{"formula": "Ca2FeCoO5 (Pbcm, Z = 8, 293 K, diffraction)", "source": "experimental", "unit cell volume [Å³]": 881.1}
{"formula": "PrMg2 (Fd-3m, 24 atoms per cell, diffraction)", "source": "experimental", "unit cell volume [Å³]": 656}
{"formula": "Y3Fe5O12 (garnet, Ia-3d, 160 atoms per cell, powder, X-ray diffraction)", "source": "experimental", "unit cell volume [Å³]": 1879}
{"formula": "NiMn2O4 (cubic spinel, Fd-3m, 56 atoms per cell, 298 K)", "source": "experimental", "unit cell volume [Å³]": 590.6}